First-principles data

PBEsol+DMFT gives RhCo$_3$Ni$_2$Ga$_6$ (space group I4/mmm) (+1.5% (110) biaxial strain) a Sommerfeld parameter γ of 30.66 mJ/(mol K²).

PBEsol+DMFT gives Fe$_4$ZnGa$_3$ (space group R$\bar{3}$m) (uniaxial strain ∥ [1$\bar{1}$00]: -0.8%) a Sommerfeld parameter γ of 75.296 mJ/(mol K²).

r²SCAN predicts that Cu5Zn8 with Ni on 5 of 10 Cu sites has a volumetric change from elements to compound of -4.28 %, a formation enthalpy of -0.168 eV/atom and a signed distance to the convex hull of competing phases (negative if stable) of 0.0064 eV/atom.

r²SCAN predicts that IrSn$_4$ (space group I4$_1$/acd) has a ΔE$_{hull}$ of 29 meV atom⁻¹, a cohesive energy E$_c$ of 4.18 eV/atom, a total density of states (TDOS) at E$_F$ of 0.33 per eV per atom, a band value of the electronic specific heat coefficient of 3.90 mJ/(mol K²), a density ρ of 9.55 g/cm³ and an energy of formation including the spin-orbit interaction of -0.139 eV/atom. Experimentally, it has a Sommerfeld coefficient of 5.5 mJ/(mol K²) (below 2.5 K, by specific heat, on a single crystal).

r²SCAN predicts that Ca$_4$Rh$_3$C$_5$ (space group C2/m) has a ΔE$_{hull}$ of 38 meV atom⁻¹, a cohesive energy E$_c$ of 5.51 eV/atom, a total density of states (TDOS) at E$_F$ of 0.29 per eV per atom, a band value of the electronic specific heat coefficient of 8.2 mJ/(mol K²) and a density ρ of 4.33 g/cm³.

PET-OMAD-S (machine-learned potential) predicts that TaNbWMo (space group F-43m) has a lowest optical phonon frequency at Γ (imaginary shown as negative) of 156.1 cm-1, a mean coefficient of linear thermal expansion at T = 300 K of 6.481 10⁻⁶/K, a Grüneisen γ(300 K) of 1.760, a constant-pressure heat capacity at 300 K of 95.72 J/(mol K) and an entropy at 298.15 K of 134.56 J/(mol K).

r²SCAN predicts that Ag$_3$Bi$_3$SnS$_8$ (space group R$\bar{3}$m) has a constant-volume heat capacity at 50 K of 158 J/(mol K), a constant-volume heat capacity at 100 K of 264 J/(mol K), a constant-volume heat capacity at 200 K of 338 J/(mol K), a constant-volume heat capacity at 298 K of 357 J/(mol K), a constant-volume heat capacity at 600 K of 369 J/(mol K) and a constant-volume heat capacity at 1000 K of 372 J/(mol K).

r²SCAN predicts that ZrNi$_5$Sb (space group P4/mmm) has a ΔE$_{hull}$ of 145 meV atom⁻¹, a cohesive energy E$_c$ of 4.71 eV/atom, a total density of states (TDOS) at E$_F$ of 0.48 per eV per atom, a band value of the electronic specific heat coefficient of 7.98 mJ/(mol K²), a density ρ of 8.48 g/cm³ and an energy of formation including the spin-orbit interaction of -0.206 eV/atom.

PBEsol+DMFT predicts that TaV$_2$Si$_6$ (space group C222) (-1.5% (001) biaxial strain) has a Sommerfeld parameter γ of 14.607 mJ/(mol K²).

PBEsol+DMFT predicts that Ru$_9$Pt (space group P$\bar{6}$m2) has a Sommerfeld parameter γ of 23.02 mJ/(mol K²).

r²SCAN predicts that Au$_{11}$In$_9$ (space group C2/m) has a ΔE$_{hull}$ of 44 meV atom⁻¹, a cohesive energy E$_c$ of 3.17 eV/atom, a total density of states (TDOS) at E$_F$ of 0.27 per eV per atom, a band value of the electronic specific heat coefficient of 12.8 mJ/(mol K²), a density ρ of 12.65 g/cm³ and an energy of formation including the spin-orbit interaction of -0.213 eV/atom.

PBEsol+DMFT predicts that CrCo$_4$ (space group I4/m) has a Sommerfeld parameter γ of 41.565 mJ/(mol K²).

PET-OMAD-S (machine-learned potential) gives Mo$_3$Al$_5$ (space group Cmmm) a lowest optical phonon frequency at Γ (imaginary shown as negative) of 145.6 cm-1, a mean coefficient of linear thermal expansion at T = 300 K of 10.31 10⁻⁶/K, a Grüneisen γ(300 K) of 1.999, a constant-pressure heat capacity at 300 K of 179.84 J/(mol K) and an entropy at 298.15 K of 198.00 J/(mol K).

PBEsol+DMFT predicts that tetragonal BaNi$_2$P$_4$ has a Sommerfeld parameter γ of 7.588 mJ/(mol K²).

r2SCAN+rVV10, harmonic gives zincblende cadmium selenide (CdSe) an edge wavenumber ratio ν$_{high}$/ν$_{low}$ for the first gap in the r2SCAN lattice vibration spectrum (1 in the absence of a gap) of 1.18, a r2SCAN zero-point vibrational energy of 23.0 meV atom⁻¹ and a r2SCAN phonon entropy S$_{ph}$(298 K) of 86.2 J/(mol K). In experiments on CdSe (hexagonal, P63mc), the standard entropy is 83.3 J/(mol K) (298 K).

r2SCAN+rVV10 gives NiMnTe2 (space group P21/c) a ΔE$_{hull}$ of 58 meV atom⁻¹, a cohesive energy E$_c$ of 3.68 eV/atom, a total density of states (TDOS) at E$_F$ of 0.41 per eV per atom, a band value of the electronic specific heat coefficient of 3.88 mJ/(mol K²), a density ρ of 6.79 g/cm³ and an energy of formation including the spin-orbit interaction of -0.325 eV/atom.